Computed values

Within r2SCAN, Co2N in Pn-3m is found to have a bulk modulus B0 of 133 GPa.
Holes in chalcopyrite InGaSb2 was studied in HSE06+SOC, where its maximum power factor divided by relaxation time at 300 K equals 4.1 ×10¹⁰ W/(m K² s), its maximum power factor divided by relaxation time at 600 K equals 12 ×10¹⁰ W/(m K² s) and its maximum power factor divided by relaxation time at 900 K equals 26 ×10¹⁰ W/(m K² s).
TiPtPdZn in I-4m2, no. 119 was studied in HSE06, where its computed energy gap equals 0.00 eV.
MgIn2P2 in R-3m, no. 166 was studied in PET-OMat-S (machine-learned potential), where its lowest zone-center optical phonon frequency (negative if imaginary) equals 59.17 1/cm.
Within r²SCAN+U+rVV10, Rb2LiCrCl6 in P-3m1 is found to have a Bader volume averaged over Rb sites of 27.5 Å^3, a Bader volume averaged over Li sites of 3.3 Å^3, a Bader volume averaged over Cr sites of 9.0 Å^3 and a Bader volume averaged over Cl sites of 29.5 Å^3.
A substitutional Cl impurity at the Se site in Zr3Ti3CoSe2 in P-62m, no. 189 (16.7% Cl) was studied in mBEEF, where its density of electronic states g(E) within roughly 0.4 eV on either side of the Fermi level equals 0.745 states/eV per atom.
Within r²SCAN+rVV10, PdSb2S4 in P21/c, no. 14 is found to have a me* of 0.81 m₀.
Tl2PtAs2S6 in P-3, no. 147 was studied in r²SCAN+rVV10, where its Bader volume averaged over Tl sites equals 28.6 Å^3, its Bader volume averaged over Pt sites equals 15.8 Å^3, its Bader volume averaged over As sites equals 17.9 Å^3 and its Bader volume averaged over S sites equals 24.7 Å^3.
Bi(IO3)3 in P21/c, no. 14 was studied in r2SCAN, where its V/N equals 15.7 Å³ per atom. Experimentally, Bi(IO3)3 (P21/c) has a volume of 15.37 Å³/atom (diffraction).
Cs3LiTh3Te8 in R-3m was studied in r²SCAN+rVV10, where its centroid of the occupied Te 5s PDOS (E_VBM = 0) equals -10.01 eV, its n(Te 5p) per atom summed over filled states equals 4.7 and its centroid of the occupied Te 5p PDOS (E_VBM = 0) equals -1.56 eV.
Within r2SCAN, TaTiRh2 in P4/mmm, no. 123 is found to have a density of electronic states g(E) within roughly 0.2 eV on either side of the Fermi level of 1.030 states/eV per atom and a mean carrier speed at the Fermi energy of 4.277 10⁵ m/s.
Within r²SCAN+rVV10 with HSE06 band edges, P4/mbm KAlF4(001) grown on Pa-3 MgTe2(100) is found to have a ΔEv (film relative to the substrate) of -2.38 eV and a ΔEc (film relative to the substrate) of 5.58 eV.